First-principles data

## ZnSeO₃ [Pnma]
r2SCAN results
magnetic moment per atom: 0.00 μB/atom

## zinc-blende AlP [F-43m], on the lattice of GaP
GW (G₀W₀@PBE) results
theoretical E_g: 2.28 eV
experiment: unstrained AlP (F-43m): band gap 2.5 eV (0 K)

## marcasite-type RuAs₂, at p = 2 GPa
PBEsol results
V/N: 16.4 Å³/atom
experiment: RuAs2 (Pnnm) at ambient pressure: volume 16.61 Å³/atom (diffraction)

## BaFe₂(PO₄)₂ [P1]
r²SCAN+U results
largest atomic magnetic moment: 3.47 μB
J_s: 0.00 T
energy by which FM order is favored over the best competing order: -8 meV per magnetic atom
experiment: BaFe2(PO4)2 (R-3): ordered moment 5 μB (for Fe, powder neutron diffraction)

## Mn₄Ti₇O₁₆ [P1̄]
r²SCAN+U+rVV10 results
magnetic moment per atom: 0.00 μB/atom

## ordered Rb₀.₄Na₀.₆N₃ [C2/m]
r2SCAN results
formation energy per atom: -0.13 eV atom⁻¹

## La₃Co [Immm]
r²SCAN+rVV10 results
magnetic moment per atom: 0.00 μB/atom

## ordered Mg₀.₅Zn₀.₅O [P6̄m2]
PBEsol results
bulk modulus B: 144 GPa

## BeZnSeTe [R3m], +3% uniaxial strain along [0001]
HSE06@PBE results
theoretical direct gap E_g,dir: 2.210 eV

## AgGaGeSe₄ [I4̄]
r²SCAN+rVV10 results
theoretical smallest direct gap: 1.70 eV
experiment: Ag0.5Ga0.5Ge0.5Se2 (alloy, I-42d): band gap 1.85 eV (optical absorption)

## LaSn₂ [Cmmm]
r2SCAN results
r2SCAN square-wire resistivity ρ (w = 8 nm, T = 300 K): 45.3 μΩ·cm

## Cs₅Co₂F₁₂ [P2/m]
r²SCAN+U results
magnetic moment per atom: 0.26 μB/atom

## L21 VCo₂Al
MACE-MPA-0 (machine-learned potential) results
G_VRH: 49.82 GPa
Hill Young's modulus E_H: 138.0 GPa
C11: 215.1 GPa
C12: 191.0 GPa
C44: 114.7 GPa
ν_VRH: 0.385

## full-Heusler Li₂TlBi
PBE results
calculated density: 7.67 g/cm3
decomposition energy (negative if stable): -8 meV/atom
cohesive energy: 2.32 eV atom⁻¹
electronic density of states at the Fermi level N(E_F): 0.011 per eV per atom

## K₂MgCoF₆ [Fm3̄m]
r2SCAN results
magnetic moment per atom: 0.00 μB/atom

## GaMoO₄ [C2/m]
r²SCAN+rVV10 results
calculated density: 6.16 g/cm3
decomposition energy (negative if stable): -10 meV/atom
cohesive energy: 5.55 eV atom⁻¹